Calculated properties

Compound & Symmetry & System & observed & Method & Remark & Result \\
\hline
In3Ga2Bi2 & C2/m & - & - & r²SCAN+rVV10 & - & resistivity × MFP, worst axis 17.8 ×10⁻¹⁶ Ω m² \\
Ni7GaGe2 & I4/mmm & - & - & r2SCAN & - & average Bader volume of Ni 12.0 Å3; average Bader volume of Ga 11.4 Å3; average Bader volume of Ge 13.6 Å3 \\
YScPd4Zn2 & R-3m & - & - & r2SCAN & - & reflectance at 450 nm 35 %; reflectance at 550 nm 48 %; reflectance at 633 nm 50 %; reflectance at 650 nm 54 % \\
Sc6Ni16Ga7 & Fm-3m & - & - & r2SCAN & - & volume-normalized absorption cross section of a small nanosphere in water (400–700 nm) 19 μm²/μm³; volume-normalized absorption cross section of a small nanosphere in water (700–1350 nm) 5.3 μm²/μm³ \\
Sr2ScGaS5 & Cmc21 & - & - & r2SCAN & - & static k value 13.5 \\
FeGe2F6 & P-1 & -3% biaxial strain parallel to (001) & - & r²SCAN+rVV10 & - & lattice parameter a 4.867 angstrom; unit cell dimension b 4.892 angstrom; c-axis lattice parameter 5.988 angstrom; mass density 3.989 g/cm3; nearest-neighbor distance averaged over all atoms 1.883 angstrom; shortest Fe–neighbor distance in the first coordination shell 2.003 angstrom \\
WMo3CrC5 & Amm2 & - & - & PBEsol & - & DOS near EF (about ±0.2 eV) 0.231 states/eV per atom \\
Y2CrSbO7 & Imma & absolute temperature 300 K & - & r²SCAN+U & - & cubic-to-harmonic force ratio in percent at classical thermal displacements 13; percentage contribution of four-phonon processes to the scattering of heat-carrying phonons 16; 100 × κC/(κP + κC) 15 \\
Sr2Au & Pnma & - & - & r2SCAN & - & average Bader volume of Sr 24.7 Å3; average Bader volume of Au 55.1 Å3 \\
Ca2CuN2 & I4/mmm & - & - & PBEsol+SOC & - & DOS near EF (about ±0.2 eV) 0.679 states/eV per atom \\
Hg2ZnSSe2 & Cm & - & - & r2SCAN & - & mass density 7.042 g/cm3; nearest-neighbor distance averaged over all atoms 2.468 angstrom; average distance from Hg to its 4 nearest neighbors 2.639 angstrom \\
film of Ag(100) on cubic CdSe(100) & - & - & Ag on CdSe: Schottky barrier for electrons 0.43 eV (300 K, vacuum cleaved, photoresponse) & r²SCAN+rVV10 with HSE06 band edges & this method failed a lab check: a barrier's change between two metals on one substrate & electron injection barrier -0.00370 eV; hole injection barrier 1.39 eV \\
ZrRhPtAu & Pmmm & - & - & r2SCAN & - & zirconium 4d density of states at the Fermi energy per eV per zirconium atom 0.17; rhodium 4d density of states at the Fermi energy per eV per rhodium atom 0.045; platinum 5d density of states at the Fermi energy per eV per platinum atom 0.026; gold 5d density of states at the Fermi energy per eV per gold atom 0.018 \\
Ca3MoO6 & R-3 & - & - & r2SCAN & - & phonon free energy at 50 K 64 meV per atom; phonon free energy at 100 K 63 meV per atom; phonon free energy at 200 K 55 meV per atom; phonon free energy at 298 K 39 meV per atom; phonon free energy at 600 K -45 meV per atom; phonon free energy at 1000 K -213 meV per atom \\
BeMg3S2Se2 & R3m & -0.75% biaxial strain parallel to (10-10) & - & PET-OMAD-S (machine-learned potential) & - & strain-induced change in total energy 0.626 meV per atom; average in-plane normal stress (+ tensile, − compressive) -0.636 GPa \\
hexagonal TaSi2(11-20) & - & 5.6 Å thick layer & - & r2SCAN & - & nearest-neighbor distance averaged over all atoms 2.515 angstrom; film thickness (nucleus to nucleus) 4.932 angstrom; closest atom–atom distance 2.496 angstrom \\
TaWTe4 & Pmn21 & - & - & r²SCAN+rVV10 & - & average Bader volume of Ta 15.0 Å3; average Bader volume of W 17.0 Å3; average Bader volume of Te 31.2 Å3 \\
CrVO4-type VPO4 & Cmcm & - & ordered moment 0.8 μB (for V, at 2 K, by neutron diffraction, on a powder) & r²SCAN+U & - & largest sphere-integrated spin magnetisation 1.52 Bohr magnetons; stabilization energy of the best altermagnetic state over the best competing magnetic state -2.2 meV per magnetic atom \\
Sr4GaON3 & Pbca & - & - & r2SCAN & - & computed direct band gap 1.70 eV \\
CuFeBi & P4/nmm & +1.6% strain applied along the [001] axis & - & r2SCAN & - & DOS near EF (about ±0.2 eV) 0.408 states/eV per atom; spin polarisation near the Fermi level -23.46 %; maximum spin magnetic moment on a single atom 2.969 Bohr magnetons; orbital magnetic moment μL of the most magnetic species 0.099 Bohr magnetons; strain-induced change in total energy 0.676 meV per atom; uniaxial tensile stress (negative in compression) 0.560 GPa \\
BaIr2Cu & R3m & -2.4% biaxial strain parallel to (0001) & - & HSE12s+SOC & - & computed band gap Eg 0.00 eV \\
BaSe2O5(0 1 0) & P21/c & top layer O, then Ba & - & r2SCAN & - & computed band gap energy at the crystal face 3.75 eV \\
BeCd4Se3Te2 & Imm2 & at 3 GPa & - & PBEsol & - & V/N 26.5 A^3/atom \\
Ta(110) on a CaMg2As2(0001) substrate, coincidence cell 3 & - & - & - & r²SCAN+rVV10 & - & minimum distance across the interface d_min 2.74 angstrom; interfacial dipole energy 2.43 eV \\